First-principles data

With DD-RSH-CAM with spin-orbit coupling, we obtain for lutetium beryllium aluminum oxide (LuBeAlO4) (Pnma) a calculated band gap of 8.5 eV. With DFT (r2SCAN), we obtain for pyrochlore Hg2Sb2O7 a formation energy of -1.2 eV/atom. Calculations on Sc5CuGa4 intermetallic (P4/mmm) with DFT (r2SCAN) yield an interband ε2 (3 eV) of 16 and an interband ε2 (5 eV) of 9.2. With DFT (r2SCAN), we obtain for VFe5Al2 (I4/mmm) a net magnetic moment of 1.4 μB/atom. With DFT-PBEsol, we obtain for Co5Ni intermetallic (P4/mmm) a volume of 10 Å³/atom. Measurements on CrNaSi2O6 (C2/c) find a density of 3.605 g/cm³ (ureyite (diopside type), 298 K, X-ray diffraction) and a bulk modulus of 134 GPa (with a fitted pressure derivative of 2.0, by high-pressure x-ray diffraction, on a single crystal). With r2SCAN+U, we obtain for ureyite (CrNaSi2O6) a shear modulus of 80.2 GPa, a Young's modulus of 200 GPa, a Poisson ratio of 0.25, a density of 3.59 g/cm³, a hydrostatic bulk modulus of 131 GPa and a universal anisotropy index of 0.38. Calculations on C14H9F3N4O (P-1) with r2SCAN+rVV10 yield a hole mass (at 18° from [11−1]) of 0.91 m_e and a hole mass (at 3° from [1−1−1]) of 3.3 m_e. Calculations on a (0 0 1)-oriented surface of BaIn4 intermetallic (I4/mmm) (terminated by half a plane of Ba, with In beneath) with DFT (r2SCAN) yield a work function of 3.0 eV. Calculations on a tellurium vacancy defect (VTe) in lanthanum yttrium telluride (LaYTe3) (Cmcm) (8f lattice site located at 0, 0.35, 0.56) with DD-RSH-CAM (remark: further charges may be stable) yield a transition level above valence band (+2/+1) of 0.52 eV, a transition level below conduction band (+2/+1) of 0.09 eV, a transition level above valence band (+1/0) of 0.59 eV and a transition level below conduction band (+1/0) of 0.02 eV. With r2SCAN+rVV10 with HSE06 band edges, we obtain for Pnma GdAlO3(110) on Immm CsS(010), fit 2 (remark: 4f levels left out) a valence offset (film less substrate) of -3.09 eV and a conduction offset (film less substrate) of 1.04 eV. Calculations on MoV2C2 (R-3m) with DFT (r2SCAN) yield a lowest optical phonon at the zone centre (negative if imaginary) of 164.5 cm⁻¹. Calculations on cesium sodium iron oxide (CsNaFeO3) (Cmcm) with hybrid DFT (HSE06) yield a sizes of the largest moments within atomic spheres (Fe) of 3.12 μB and a sizes of the largest moments within atomic spheres (O) of 0.41 μB. With DFT (r2SCAN), we obtain for IrNiSi (P4/nmm) (at 1.5 GPa) a density of states within about 0.2 eV of the Fermi level of 0.762 states/eV per atom. Calculations on zinc gallium oxide (Zn3GaO4) (I-42m) with DFT-PBEsol yield a formation energy of -1.4 eV/atom. Calculations on positive charge carriers (holes) in strontium arsenide (SrAs3) (C2/m) with r2SCAN+SOC (remark: The undoped crystal's own electrons and holes change the coefficient by 10 μV/K or more up to 10²⁰ per cm³ at 300 K, up to 10²⁰ at 600 K and up to 10²⁰ at 900 K, and the second set's often at heavier doping and lower temperature too. Those values, of which some even have their sign reversed, hang on the overlap, and on giving electrons and holes the same relaxation time. r2SCAN can close a real gap) yield a Seebeck coefficient at 900 K (doping 1e+18 per cm³) of -7 μV/K, a Seebeck coefficient at 900 K (doping 1e+19 per cm³) of -5 μV/K, a Seebeck coefficient at 900 K (doping 1e+20 per cm³) of 17 μV/K and a Seebeck coefficient at 900 K (doping 1e+21 per cm³) of 35 μV/K. With DFT (r2SCAN), we obtain for Al4CON2 (I-42m) (at 600 K) a lattice thermal conductivity (a) of 37 W/(m K), a lattice thermal conductivity (b) of 37 W/(m K) and a lattice thermal conductivity (c) of 37 W/(m K). Calculations on Ba3(CN2)2 (Immm) with DFT (r2SCAN) yield a bulk modulus of 43 GPa. Calculations on TiNiCo5 intermetallic (P4/mmm) (in the TiNiPt5 lattice) with optB86b-vdW+SOC (remark: doubtful) yield a calculated band gap of 0.0 eV. Calculations on Ti5NbSn3 intermetallic (P63/mcm) with DFT (r2SCAN) yield a formation energy of -0.4 eV/atom. With hybrid DFT (HSE06), we obtain for the (10-1) surface of Ca2ScWO6 (P21/c) (ending in O over O and O, from the bulk band edges) a surface electron affinity of 2.5 eV. With DFT (r2SCAN), we obtain for Ti3LaSrLiO9 (P3m1) a nearest neighbours (Ti–O) of 1.85 Å, a nearest neighbours (Li–O) of 2.09 Å, a nearest neighbours (La–O) of 2.59 Å and a nearest neighbours (Sr–O) of 2.67 Å. Calculations on Hf4Cu7ZnSi8 (P-42m) with DFT (r2SCAN) yield a volume of 14 Å³/atom. Calculations on potassium aluminum oxide (K3AlO3) (C2/m) with DFT (r2SCAN) yield a shear modulus of 17.4 GPa, a Young's modulus of 46.4 GPa, a Poisson ratio of 0.33, a density of 2.66 g/cm³, a hydrostatic bulk modulus of 44.5 GPa and a universal anisotropy index of 2.9. With r2SCAN with HSE06 band edges, we obtain for the oxygen self-interstitial (O_i) in baddeleyite TiO2 a zero phonon line (electron capture at charge -1) of 2.11 eV, a relaxation energy (electron capture at charge -1) of 1.35 eV, a mean phonon energy (electron capture at charge -1) of 58 meV, a lower bound on the Huang Rhys factor (electron capture at charge -1) of 23.4, a classical barrier to nonradiative capture (electron capture at charge -1) of 0.11 eV and an emission peak if radiative (electron capture at charge -1) of 0.76 eV.